r2SCAN meta-GGA run on NiCr2Se2S2 in C2/m finished: electron density-of-states effective mass = 5.97 m0, minimum directional electron effective mass = 1.70 m0, electron effective mass in the heaviest direction = 3.55 m0, energy separation to the next conduction band at the CBM = 0.53 eV, DOS effective mass m_d* for holes = 1.34 m0, hole effective mass in the lightest direction = 0.30 m0
DFT (PBE) run on MnPCl8 in I-4 finished: maximum local moment m_max = 3.31 Bohr magnetons, μ_0M_s = 0.11 T, ferromagnetic stabilization energy relative to the lowest competing magnetic order = 0.0 meV per magnetic atom
LDA against the same mixture run on TaNBr in Pmmn, compare: mixture finished: E(compound) − E(competing-phase mixture) in DFT-LDA = 34 meV per atom
RPBE run on ordered Sn0.25Si0.75 in P3m1, -0.8% (0001) biaxial strain finished: volume per atom = 24.2 A^3/atom
DFT (PBEsol) run on Rb3VO8 in I-42m finished: ε_s = 10.1
DFT (PBEsol) run on wurtzite ZnTe in P63mc finished: frequency of the lowest Γ-point optical mode (negative values denote imaginary frequencies) = 39.59 cm⁻¹, average lattice thermal conductivity at 300 K = 18.24 W m⁻¹ K⁻¹, κ_lat ⊥ c at 300 K = 18.19 W m⁻¹ K⁻¹, lattice contribution to the c-axis thermal conductivity at 300 K = 18.33 W m⁻¹ K⁻¹, κ_l,avg (300 K, no isotope scattering) = 18.94 W m⁻¹ K⁻¹; vs experiment: ZnTe (F-43m): thermal conductivity 18 W/(m K) (300 K), thermal conductivity 0.18 W/(cm K), or 18 W/(m K) (300 K, lattice part)
r2SCAN+rVV10 run on ordered InTeBr0.5Cl0.5 in Pm finished: ΔH_f = -0.76 eV atom⁻¹
DFT (PBEsol) run on LiNO3 in R-3c, +1.6% biaxial strain in the (0001) plane finished: cell length a = 4.763 angstrom, length of lattice vector c = 14.78 angstrom, theoretical density = 2.365 g/cm3, average nearest-neighbor distance = 1.441 angstrom, shortest O–neighbor distance in the first coordination shell = 1.261 angstrom, maximum first-shell bond length around oxygen = 1.261 angstrom; vs experiment: unstrained LiNO3 (G0_1 type, R-3c): a = 4.68, c = 15.23 Å; unstrained LiNO3 (hexagonal, R-3c): density 2.38 g/cm³
r2SCAN meta-GGA run on Cs2NiBr6 in Fm-3m finished: theoretical density = 4.39 g/cm3, E_hull (compound itself excluded from the hull) = 49 meV per atom, cohesive energy = 2.71 eV atom⁻¹
r2SCAN+D3 run on C2H5S2Cl9 in P1 finished: volume per atom = 21.2 A^3/atom
r2SCAN meta-GGA run on Li4CuHgO4 in Pmm2 finished: maximum local moment m_max = 0.61 Bohr magnetons, μ_0M_s = 0.00 T, ferromagnetic stabilization energy relative to the lowest competing magnetic order = -44 meV per magnetic atom
vdW-DF-cx run on NbSe2Cl2 in C2/m finished: E_exf per unit area = 16.4 meV Å⁻²
rev-vdW-DF2 run on LiClO4 in I4_1/amd finished: theoretical density = 2.47 g/cm3; vs experiment: LiClO4 (orthorhombic, Pnma): density 2.428 g/cm³
revTPSS run on zinc-blende CdTe in F-43m, -2% uniaxial strain along [111] finished: average electron effective mass = 0.08 m0; vs experiment: unstrained CdTe (cubic, F-43m): electron mass 0.096 m_e
DFT (PBEsol) run on ZrNiP in Pnma finished: magnetic moment = 0.00 Bohr magnetons per atom
r2SCAN meta-GGA run on Pd2CuIn in I4/mmm finished: ρ(300 K) for 8 nm × 8 nm wire from r2SCAN = 12.8 μΩ-cm
r2SCAN meta-GGA run on Mg2V3O8 in P31c finished: magnetic moment = 0.23 Bohr magnetons per atom
r2SCAN meta-GGA run on ScAl2BC2O2 in P-3m1 finished: ion-clamped dielectric constant = 4.63, min. optical phonon freq. = 128 cm⁻¹, max. Gamma-point phonon frequency (incl. LO/TO splitting) = 1670 cm⁻¹, greatest of the three principal refractive indices = 2.21, maximum principal value of the scandium Born effective charge tensor = 4.21 e
G0W0 with spin-orbit coupling run on Tl2Cr2O7 in C2/c finished: theoretical electronic band gap = 3.64 eV
HSE06 hybrid DFT run on LiYTe2 in R-3m finished: volume per atom = 28.5 A^3/atom
optB86b-vdW run on rock salt ScN finished: Voigt-Reuss-Hill Poisson ratio ν_VRH = 0.189, speed of sound (longitudinal, polycrystalline) = 9.963 km/s, v_t (polycrystal) = 6.168 km/s, Debye temperature (elastic) = 901.6 K; vs experiment: Debye temperature 721 K
r2SCAN+D4 run on IrTeI in Pmmn finished: magnetic moment = 0.00 Bohr magnetons per atom
r2SCAN+rVV10 run on LuYCl6 in Amm2 finished: theoretical density = 4.25 g/cm3, E_hull (compound itself excluded from the hull) = 8 meV per atom, cohesive energy = 4.75 eV atom⁻¹
r2SCAN meta-GGA run on rock-salt CsH in Fm-3m finished: magnetic moment = 0.00 Bohr magnetons per atom